With PBE0, we obtain for Al$_{\mathrm{Hf}}$-Al$_{\mathrm{Hf}}$ in ferroelectric orthorhombic HfO$_{2}$ (remark: the host may rearrange around Al_Hf–Al_Hf(0)) a binding energy of the complex (energy cost of separating the pair) for (Al$_{\mathrm{Hf}}$–Al$_{\mathrm{Hf}}$)$^{×}$ from Al$_{\mathrm{Hf}}^{×}$ + Al$_{\mathrm{Hf}}^{×}$ of 1.43 eV. With DFT (r2SCAN), we obtain for BaNiRhGe$_{2}$ (I$\bar{4}$m2, No. 119) a Ge 4s PDOS per atom integrated over occupied states of 1.6, a band center ε_4s − E$_{F}$ of occupied Ge states of -8.96 eV, a Ge 4p PDOS per atom integrated over occupied states of 3.2 and a band center ε_4p − E$_{F}$ of occupied Ge states of -3.16 eV. With r2SCAN+rVV10, we obtain for a film of tetragonal NbP (001) on cubic GaAs (110) a shortest interatomic distance across the interface of 2.59 Å. Calculations on SrRh$_{4}$Sn$_{6}$ (I$\bar{4}$2m, No. 121) with DFT (r2SCAN) yield an elastic constant C$_{11}$ of 203 GPa, an elastic constant C$_{12}$ of 52.6 GPa, an elastic constant C$_{13}$ of 67.5 GPa, an elastic constant C$_{33}$ of 220 GPa, an elastic constant C$_{44}$ of 61.3 GPa and an elastic constant C$_{66}$ of 33.2 GPa. With DFT (r2SCAN), we obtain for YAg$_{2}$Al$_{2}$ (P4/nmm, No. 129) an unscreened Drude plasma frequency ħω_p of 5.71 eV, a smallest principal value of unscreened ħω_p of 5.37 eV, a position of the lowest plasmon resonance of 11.80 eV, a plasmonic quality factor −ε$_{1}$/ε$_{2}$ at 633 nm of 0.65, a total solar absorptance of an opaque surface of 36 % and a T$_{vis}$ of a 10 nm film of 43 %. Calculations on the neutral point defect V$_{\mathrm{Pt}}$ (site 3 of 5) in Mg$_{3}$ScPt$_{12}$ (P4/mmm, No. 123) (32-atom supercell, elemental reference states) with DFT (r2SCAN) yield an energy of formation of 1.87 eV. With r2SCAN+rVV10, we obtain for Au$_{2}$O(SeO$_{3}$)$_{2}$ (Pba2, No. 32) (absolute temperature 300 K) a phonon frequency below which 50% of the heat is carried for a grain size of 100 nm of 43 1/cm and a phonon frequency below which 90% of the heat is carried for a grain size of 100 nm of 160 1/cm. With r2SCAN+U, we obtain for DyFeGe2O7 (C2/m) (remark: elastically unstable) a density ρ of 5.81 g cm⁻³. With DFT (r2SCAN), we obtain for Tl$_{2}$MgF$_{4}$ (I4/mmm, No. 139) an EFG tensor eigenvalue V$_{zz}$ for Tl of 3.58 ×10²¹ V/m², an asymmetry parameter η of the Tl EFG tensor of 0.00, an EFG tensor eigenvalue V$_{zz}$ for Mg of -0.71 ×10²¹ V/m², an asymmetry parameter η of the Mg EFG tensor of 0.00, a magnitude of the Mg quadrupole coupling constant of 3.39 MHz and a highest pure quadrupole resonance frequency of magnesium of 1.02 MHz. Calculations on beryllium diffusing interstitially in tetragonal SrTiO$_{3}$ (2+ charge state) with DFT (r2SCAN) (remark: this method missed its lab check) yield a 3D migration barrier of 1.28 eV. Calculations on p-type transport in AgHg$_{2}$BSe$_{4}$ (I$\bar{4}$, No. 82) with r2SCAN + SOC (remark: The undoped crystal's own electrons and holes change the coefficient by 10 μV/K or more up to 10¹⁸ per cm³ at 300 K, up to 10¹⁹ at 600 K and up to 10²⁰ at 900 K, and the second set's often at heavier doping and lower temperature too. Those values, of which some even have their sign reversed, hang on the gap, and on giving electrons and holes the same relaxation time. r2SCAN usually makes a gap too narrow. HSE06 gives these bands a gap of 0.59 eV) yield a 300 K Seebeck coefficient when doped to 1e+18 carriers per cubic centimeter of 106 μV K⁻¹, a 300 K Seebeck coefficient when doped to 1e+19 carriers per cubic centimeter of 249 μV K⁻¹, a 300 K Seebeck coefficient when doped to 1e+20 carriers per cubic centimeter of 152 μV K⁻¹ and a 300 K Seebeck coefficient when doped to 1e+21 carriers per cubic centimeter of 83 μV K⁻¹. With DFT (r2SCAN), we obtain for Sr2PN3 (Cmce) (at 600 K) a phonon frequency below which 50% of the heat is carried of 61 1/cm and a phonon frequency below which 90% of the heat is carried of 358 1/cm. Calculations on the point defect Si$_{\mathrm{La}}$ in a-La–O (40 at.% La and 60 at.% O) with hybrid DFT (HSE06) (remark: this method failed its lab check; a learned potential made the glass; the carrier often lies away from the defect) yield a standard deviation of the (+1/0) charge transition level above the VBM across sites of 0.14 eV and a standard deviation of the (0/-1) charge transition level above the VBM across sites of 0.17 eV. With r2SCAN+rVV10, we obtain for AlNbIrTe$_{5}$ (P2$_{1}$/m, No. 11) a volume of 27.8 Å^3/atom. Calculations on a-Ge$_{0.2}$Sb$_{0.22}$Se$_{0.43}$S$_{0.15}$ with r2SCAN+rVV10 (remark: a learned potential made the glass; this method failed its lab check; its conductivities tend to be low) yield an Allen-Feldman thermal conductivity at 300 K of 0.162 W/m-K and a 300 K thermal diffusivity of 0.120 mm²/s. Calculations on HfTi$_{2}$Ir$_{3}$ (P4/mmm, No. 123) with DFT (r2SCAN) yield a shear modulus G of 86.0 GPa, an elastic modulus (E) of 230 GPa, a Poisson's ratio of 0.34, a density ρ of 15.1 g cm⁻³, a K of 237 GPa and a universal anisotropy index A^U of 0.03. Calculations on BaLaPuO$_{6}$ (P$\bar{3}$1c, No. 163) with r2SCAN+U yield a site-projected magnetic moment of Pu of 1.25 μB and a site-projected magnetic moment of O of -0.08 μB. Calculations on Bi$_{10}$Ge$_{4}$O$_{23}$ (P1, No. 1) with hybrid DFT (HSE06) yield a theoretical E$_{g}$ of 3.11 eV. Calculations on W$_{\mathrm{Hf}}$-V$_{\mathrm{O}}$ in HfZrO$_{4}$ (Pc, No. 7) (chemically ordered alloy) with hybrid DFT (HSE06) (remark: shallow levels aren't counted) yield a max. stable charge state of 4 e. Calculations on La$_{6}$Mg$_{5}$Al (Cmmm, No. 65) with DFT (r2SCAN) yield a (ρλ)_max (worst transport axis) of 30.7 ×10⁻¹⁶ Ω m². Calculations on Ba$_{2}$MnZn$_{2}$As$_{2}$O$_{2}$ (I4/mmm, No. 139) (under biaxial strain of +1% in the (001) plane, other dimensions fixed) with hybrid DFT (HSE06) yield a theoretical E$_{g}$ of 0.00 eV. With DFT (r2SCAN), we obtain for GdB$_{2}$C$_{2}$ (P4/mbm, No. 127) (remark: metallic, and in good metals electrons carry most of the heat) a K/μ of 1.38, a longitudinal sound velocity of 7.42 km s⁻¹, a S-wave velocity V$_{S}$ of 4.50 km s⁻¹, an average sound speed v$_{avg}$ of 4.98 km s⁻¹, a Θ$_{D}$ of 677 K and a κ$_{min}$ of 1.9 W/m-K. With DFT (r2SCAN), we obtain for YSF (Pnma, No. 62) (biaxially strained by -2% in the (001) plane) a strain energy per atom of 6.162 meV per atom and a mean in-plane stress σ$_{∥}$ (positive = tensile) of -2.502 GPa. With a hybrid's calculation of manganese's light (HSE06 ΔSCF on r2SCAN+U's structure, scaled to measurement), we obtain for Na2Mg5(PO4)4 (P-1) a Mn²⁺ emission energy of 1.904 eV. Calculations on CuMo2SbO8 (C2/c) with HSE06 + SOC yield an intrinsic σ/τ along the most conductive axis at 900 K of 0.0023 ×10¹⁸ per Ω m s, an undoped electrical conductivity normalised by relaxation time τ (second principal axis, 900 K) of 0.00099 ×10¹⁸ per Ω m s and a relaxation-time-normalized conductivity at 900 K (undoped, third-highest principal value) of 0.00023 ×10¹⁸ per Ω m s. With r2SCAN+D4, we obtain for NiAs-type TiSe (P6$_{3}$/mmc, No. 194) a volume of 17.8 Å^3/atom. As measured, TiSe (P63/mmc) has a volume of 17.06 Å³/atom (diffraction). With DFT (r2SCAN), we obtain for La2Cu2Ag3 (C2/m) a La 5d PDOS per atom integrated over occupied states of 2.4, a band center ε_5d − E$_{F}$ of occupied La states of -2.21 eV, a La 4f PDOS per atom integrated over occupied states of 0.2, a band center ε_4f − E$_{F}$ of occupied La states of -2.09 eV, a Cu 3d PDOS per atom integrated over occupied states of 9.7 and a band center ε_3d − E$_{F}$ of occupied Cu states of -3.21 eV. Calculations on Cs$_{2}$KThAt$_{6}$ (P4/mmm, No. 123) with hybrid DFT (HSE06) yield a theoretical single-spin-channel band gap of 3.70 eV. Calculations on BiSeBr (P6$_{3}$mc, No. 186) with r2SCAN+D3(BJ) yield a G$_{Hill}$ of 12.37 GPa, an E$_{VRH}$ of 31.39 GPa, a C11 of 56.18 GPa, a C12 of 20.72 GPa and a C13 of 11.41 GPa. With r2SCAN+rVV10, we obtain for CsErS$_{2}$ (R$\bar{3}$m, No. 166) a frequency of the highest phonon mode of 297 1/cm, a highest longitudinal-optic mode frequency at the Brillouin zone centre of 297 1/cm, a ⟨ω$_{ph}$⟩ of 155 1/cm, a Debye temperature from the first moment of the phonon density of states of 297 K, a largest gap in the vibrational density of states (VDOS) of 37 1/cm and a vibrational zero-point energy of 28.8 meV per atom. With r2SCAN+U, we obtain for Ba2CePuO6 (P21/c) a theoretical E$_{g}$ of 1.56 eV. With DFT (r2SCAN), we obtain for Ti2MnC2H (P4/nmm) a theoretical E$_{g}$ of 0.00 eV.